monoclinic Mg$_{3}$Ag$_{2}$Ga$_{4}$ in #12 by r2SCAN -> unscreened plasma energy of free electrons 5.28 eV, least unscreened plasma energy over polarisations 4.43 eV, lowest plasmon 12.86 eV, plasmonic quality −ε1/ε2 at 633 nm 0.19, sunlight absorbed by an opaque piece 30 %, daylight through a 10 nm film 12 %
hexagonal Y$_{8}$IrS$_{3}$ in #186 by r2SCAN+rVV10 -> net spin moment (with spin-orbit coupling) 0.97 μB per formula unit
trigonal KGeP in #156 by HSE06 -> computed smallest direct gap 1.438 eV
monoclinic Ag$_{2}$MgZr$_{2}$F$_{14}$ in #12 by r2SCAN -> bulk modulus 77 GPa
tetragonal K$_{2}$SrU$_{2}$O$_{7}$ in #139 by r2SCAN+U -> electron density of states mass 13 m_e, effective density of conduction states at 300 K 1.2e+21 per cm³, distance to the next conduction band of its spin 0.00 eV, hole density of states mass 36 m_e, effective density of valence states at 300 K 5.5e+21 per cm³, distance to the next valence band of its spin 0.00 eV
DyMoO4Cl in C2/m by r2SCAN -> static dielectric constant 9.0
cubic AlVO$_{4}$ in #216, under 1.5 GPa by r2SCAN -> computed band gap 3.76 eV
triclinic Ag$_{2}$CoPdF$_{6}$ in #2 by HSE06 -> sizes of the largest moments within atomic spheres (Co) 2.62 μB
alpha-GeSe by OFR2 -> lattice constant a 10.833 Å, lattice constant b 3.788 Å, lattice constant c 4.501 Å [measured: a = 10.84 Å (orthorhombic layered alpha phase, powder, Pnma setting, X-ray diffraction reference card, on the paper's own axes)]
Bi2Si3O9 in P63/m by r2SCAN -> electron effective mass 0.90 m_e
potassium peroxide (111) on a magnesium stannide (111) substrate by r2SCAN+rVV10 -> work of separation 1.04 J/m², shortest distance across 2.08 Å, interface dipole -3.66 eV
BaGeV2O8 in P-3m1 by CHGNet 0.3.0 (machine-learned potential) -> shear modulus (Hill average) 23.03 GPa, Young's modulus (Hill average) 61.23 GPa, elastic constant C11 121.0 GPa, elastic constant C12 57.62 GPa, elastic constant C13 31.94 GPa, elastic constant C33 77.39 GPa
half-Heusler ThNiSn, conduction-band electrons by r2SCAN with spin–orbit coupling (remark: The undoped crystal's own electrons and holes change the coefficient by 10 μV/K or more up to 10¹⁹ per cm³ at 300 K, up to 10²⁰ at 600 K and up to 10²⁰ at 900 K, and the second set's often at heavier doping and lower temperature too. Those values hang on the gap, and on giving electrons and holes the same relaxation time. HSE06 gives these bands a gap of 0.20 eV) -> Seebeck coefficient at 600 K (doping 1e+18 per cm³) -27 μV/K, Seebeck coefficient at 600 K (doping 1e+19 per cm³) -74 μV/K, Seebeck coefficient at 600 K (doping 1e+20 per cm³) -223 μV/K, Seebeck coefficient at 600 K (doping 1e+21 per cm³) -101 μV/K
cubic TaFeRuIn in #216, treated as non-magnetic by r2SCAN+rVV10 -> density 12.61 g/cm³, cohesive energy 5.78 eV/atom
monoclinic Ti$_{2}$TeSe$_{6}$ in #12, atomically thin sheet, 3-layer-thick film by rVV10 -> cleavage energy 0.42 J/m2
tetragonal HgBeS$_{2}$ in #122, native S interstitial by r2SCAN with HSE06 band edges -> transition level above valence band (+2/+1) 0.49 eV, transition level below conduction band (+2/+1) 2.01 eV, transition level above valence band (+1/0) 0.94 eV, transition level below conduction band (+1/0) 1.55 eV
orthorhombic Ca$_{6}$Pt$_{2}$Au in #71 by r2SCAN -> daylight through a 10 nm film 38 %, width of hyperbolic range 0.00 eV, mean interband ε2 from 800 to 2500 nm 24
tetragonal Fe$_{4}$Ir$_{2}$GaSi in #115 by r2SCAN -> states at Fermi level with spin-orbit coupling 0.51 per eV per atom
monoclinic AgSc(SeO$_{4}$)$_{2}$ in #12, p-type carriers by HSE06 with spin–orbit coupling (remark: The holes are so heavy that they may hop rather than move in bands, which the calculation assumes) -> Seebeck coefficient at 300 K (doping 1e+18 per cm³) 726 μV/K, Seebeck coefficient at 300 K (doping 1e+19 per cm³) 528 μV/K, Seebeck coefficient at 300 K (doping 1e+20 per cm³) 332 μV/K, Seebeck coefficient at 300 K (doping 1e+21 per cm³) 146 μV/K
monoclinic KNa$_{3}$WO$_{5}$ in #12, conduction-band electrons by r2SCAN with spin–orbit coupling (remark: The electrons are so heavy that they may hop rather than move in bands, which the calculation assumes) -> highest power factor over relaxation time (300 K) 10 ×10¹⁰ W/(m K² s), highest power factor over relaxation time (600 K) 11 ×10¹⁰ W/(m K² s), highest power factor over relaxation time (900 K) 11 ×10¹⁰ W/(m K² s)
cubic Y$_{3}$Al in #221 by r2SCAN -> colour CIELAB (L*) 80, colour CIELAB (a*) 3, colour CIELAB (b*) 11, colour CIELAB (C*) 12
triclinic Li$_{2}$HPS$_{4}$ in #1, -3% uniaxial strain parallel to [100] by HSE06 (remark: doubtful: two programs disagree under PBEsol) -> lattice constant a 5.224 Å, lattice constant b 5.540 Å, shortest distance from H to its first shell of neighbours 1.350 Å, longest distance from H to its first shell of neighbours 1.350 Å
rhombohedral Nb$_{2}$V$_{3}$Fe in #166 by r2SCAN -> log moment slope with log volume 4.01, hydrostatic bulk modulus 192 GPa
MnGaF5·2H2O in Imma by r2SCAN+U -> gap slope with pressure -35.4 meV/GPa, computed gap slope with log volume 2.06 eV, computed least direct gap slope with log volume 2.08 eV, log moment slope with log volume 0.01, hydrostatic bulk modulus 58.2 GPa
monoclinic SrSi$_{7}$N$_{10}$ in #7 by r2SCAN (remark: signs depend on the cell's orientation) -> piezoelectric stress coefficient (e11) 0.21 C/m², piezoelectric stress coefficient (e12) 0.49 C/m², piezoelectric stress coefficient (e13) 0.35 C/m², piezoelectric stress coefficient (e15) 0.25 C/m², piezoelectric stress coefficient (e24) 0.08 C/m², piezoelectric stress coefficient (e26) 0.04 C/m²
orthorhombic CdP$_{2}$ by Boltzmann equation in the hybrid HSE06 -> share of the lattice thermal conductivity that is tunnelling between modes at 300 K by the Boltzmann equation in HSE06 0.52 %, ratio of the best direction's lattice thermal conductivity to the worst's at 300 K by the Boltzmann equation in HSE06 1.15, lattice thermal conductivity in its worst direction at 300 K by the Boltzmann equation in HSE06 9.68 W/(m K), mean width of the phonons, as a share of their frequency, at 300 K by the Boltzmann equation in HSE06 0.99 %, mean lattice thermal conductivity in HSE06 at 300 K 10.2 W/(m K) [measured: CdP2 (P43212): thermal conductivity 15 W/(m K) (single crystal, 300 K)]
trigonal MgMnBr$_{6}$ in #162 by r2SCAN+U+rVV10 -> magnetisation 0.15 T
hexagonal Zr$_{3}$IrCu$_{2}$Al$_{3}$ in #189 by r2SCAN -> electrons per atom (filled shells, Zr 4d) 3.1, band centre from the Fermi level (filled shells, Zr 4d) -1.89 eV, electrons per atom (filled shells, Ir 5d) 8.1, band centre from the Fermi level (filled shells, Ir 5d) -3.20 eV, electrons per atom (filled shells, Cu 3d) 9.6, band centre from the Fermi level (filled shells, Cu 3d) -3.43 eV
rhombohedral Mg$_{6}$InSn$_{12}$ in #148 by r2SCAN -> states at the Fermi level per eV per atom of its element (In 5s) 0.13, states at the Fermi level per eV per atom of its element (In 5p) 0.29, states at the Fermi level per eV per atom of its element (Sn 5s) 0.087, states at the Fermi level per eV per atom of its element (Sn 5p) 0.49
delafossite CuAlO$_{2}$ in #166, Cu-on-Al antisite, at the defect's most favorable μ limit by r2SCAN with HSE06 band edges (remark: further charges may be stable) -> formation energy with Fermi level at valence band top (charge -1) 1.94 eV, formation energy with Fermi level at valence band top (charge -2) 5.03 eV
Sm2Ta2O7Cl2 in C2/m by r2SCAN -> isochoric specific heat at 298 K 0.309 J/(g K)
triclinic TiV$_{15}$O$_{24}$ in #1 by r2SCAN+U -> mean Bader charge (Ti) 2.33 e, mean Bader charge (V) 1.92 e, mean Bader charge (O) -1.30 e